Computed values

Q: What does r²SCAN give for CaNi2Al9 in P6/mmm?
A: The elastic constant C$_{11}$ is 165 GPa, the elastic constant C$_{12}$ is 72.3 GPa, the elastic constant C$_{13}$ is 41.5 GPa, the elastic constant C$_{33}$ is 165 GPa and the elastic constant C$_{44}$ is 55.7 GPa.

Task: estimate the r2SCAN with HSE06 band edges result for Sb on Ge's site in Zn2GeSiN4 in I-4 (in equilibrium with the phases into which the crystal would decompose).
Answer: energy of defect formation with the Fermi level at the gap centre 2.26 eV

Task: estimate the r2SCAN+rVV10 result for monoclinic Ba$_{2}$TeSe$_{4}$ in P2$_{1}$/m.
Answer: energy separation between the two highest valence bands 0.00 eV

Q: What does B3LYP give for monoclinic ordered Hf$_{0.75}$Zr$_{0.25}$Se$_{2}$ in P2/m?
A: The theoretical E$_{gap}$ is 1.01 eV.

Task: estimate the r2SCAN+rVV10 result for Nd$_{2}$O$_{2}$S(01-11) on top of Ge(100), coincidence cell 2.
Answer: ideal work of separation 0.882 J/m², d$_{min}$ (film–substrate) 2.07 Å and interface dipole potential -1.91 eV

Task: estimate the PBEsol result for NaCaSbCl6 in P312.
Answer: average volume per atom 27.6 Å³ per atom

Task: estimate the r2SCAN + spin-orbit coupling result for holes in hexagonal gallium monotelluride in P6$_{3}$/mmc (remark: The undoped crystal's own electrons and holes change the coefficient by 10 μV/K or more up to 10¹⁸ per cm³ at 600 K and up to 10¹⁹ at 900 K, and the second set's often at heavier doping and lower temperature too. Those values hang on the gap, and on giving electrons and holes the same relaxation time. r2SCAN usually makes a gap too narrow. HSE06 gives these bands a gap of 0.78 eV).
Answer: max. power factor/τ (T = 300 K) 3.1 ×10¹⁰ W/(m K² s) and max. power factor/τ (T = 600 K) 8.2 ×10¹⁰ W/(m K² s)

Q: What does r²SCAN give for the (116) surface of tetragonal YCo$_{2}$B$_{2}$ in I4/mmm (no spin)?
A: The E$_{surf}$ is 2.31 J/m².

Task: estimate the r²SCAN result for chalcopyrite CGSe in I-42d (at 4 GPa).
Answer: average volume per atom 20.7 Å³ per atom
In experiments on CuGaSe2 (I-42d) at ambient pressure, the volume is 21.76 Å³/atom (293 K, diffraction).

Q: What does r²SCAN give for amorphous Fe67B15Mo10Al8 (remark: a learned potential made the glass)?
A: The c$_{v}$ (harmonic, 100 K) is 0.228 J/g·K, the c$_{v}$ (harmonic, 150 K) is 0.320 J/g·K, the c$_{v}$ (harmonic, 200 K) is 0.374 J/g·K, the c$_{v}$ (harmonic, 250 K) is 0.407 J/g·K, the c$_{v}$ (harmonic, 300 K) is 0.428 J/g·K and the c$_{v}$ (harmonic, 400 K) is 0.452 J/g·K.

Q: What does HSE06 give for a Se atom occupying a Si site in amorphous Hf$_{2}$Si$_{2}$N$_{2}$O$_{5}$ (remark: this method missed its lab check in oxides; a learned potential made the glass)?
A: The standard deviation of the vertical -1 → 0 trap level above the valence band edge, taken over sites is 0.46 eV.

Task: estimate the r2SCAN+rVV10 result for YTaO$_{4}$(010) on top of BaCu$_{2}$S$_{2}$(100).
Answer: ideal work of separation 0.74 J/m², d$_{min}$ (film–substrate) 1.94 Å and interface dipole potential -0.52 eV

Q: What does r²SCAN give for tetragonal YFePt$_{6}$ in P4/mmm?
A: The interband contribution to ε$_{2}$ at 0.5 eV is 36, the interband contribution to ε$_{2}$ at 0.75 eV is 42, the interband contribution to ε$_{2}$ at 1 eV is 41, the interband contribution to ε$_{2}$ at 1.25 eV is 38, the interband contribution to ε$_{2}$ at 1.5 eV is 40 and the interband contribution to ε$_{2}$ at 2 eV is 33.

Q: What does HSE06 give for a random solid solution of Sc$_{0.25}$Y$_{0.75}$AlO$_{3}$ in Pnma?
A: The theoretical band-gap energy (incl. SOC) is 6.56 eV.

Q: What does r²SCAN give for V12CoGa3 in Pmmm?
A: The formation energy from the elements is -0.21 eV/atom.

Task: estimate the r²SCAN result for FePd6Pt5 in Immm.
Answer: magnetization 0.44 T and spin polarization at E$_{F}$ -29 %

Q: What does r2SCAN shifted to the HSE06 gap give for monoclinic LaMo$_{2}$SbO$_{9}$ in C2/c?
A: The refractive index at 589 nm for light polarized along b is 2.04, the n(589 nm) at 58° from c is 2.04 and the refractive index n at 24° from [100] (λ = 589 nm) is 2.07.

Task: estimate the r²SCAN result for the Ge 3d XPS peak of orthorhombic ZrGe (zirconium monogermanide) in Pnma (reference: germanium, in space group 227).
Answer: binding energy E$_{B}$ (E$_{F}$ = 0) 28.94 eV, core-level binding energy shift -0.42 eV, core-level shift excluding final-state screening -0.24 eV and core-hole screening contribution to the binding energy shift -0.19 eV

Q: What does r2SCAN+SOC give for Mg4Sn3 in Immm (+1.8% shear strain between [100] and [010])?
A: The density of states within about 0.2 eV of the Fermi energy is 0.368 states/eV per atom.

Task: estimate the r2SCAN+rVV10 shifted to the HSE06 gap result for NaYPaS4 in Imma.
Answer: theoretical onset–gap separation (E$_{onset}$ − E$_{gap}$) 0.04 eV, energy at which direct absorption first reaches 10 per micrometre 4.53 eV, α$_{dir}$(589 nm) 3.1 per μm and ideal solar cell efficiency η (thickness L = 0.5 μm, direct absorption) 23.3 %

Q: What does vdW-DF-cx give for NbCrN in P4/nmm?
A: The density of states within about 0.2 eV of the Fermi energy is 0.385 states/eV per atom.

Task: estimate the r2SCAN+rVV10 result for orthorhombic CsH$_{2}$Te in Cmcm.
Answer: theoretical E$_{gap}$ 0.00 eV

Q: What does r²SCAN give for rhombohedral SiO$_{2}$ (silicon(IV) oxide) in R-3?
A: The mean atoms-in-molecules (AIM) charge on Si is 3.37 e and the mean atoms-in-molecules (AIM) charge on O is -1.68 e.

Q: What does r²SCAN give for monoclinic Ca$_{3}$Ga$_{2}$Al$_{4}$ in C2/m?
A: The Ca-3d N(E$_{F}$) per eV per Ca atom is 0.30, the Ga-4s N(E$_{F}$) per eV per Ga atom is 0.028, the Ga-4p N(E$_{F}$) per eV per Ga atom is 0.22 and the Al-3p N(E$_{F}$) per eV per Al atom is 0.25.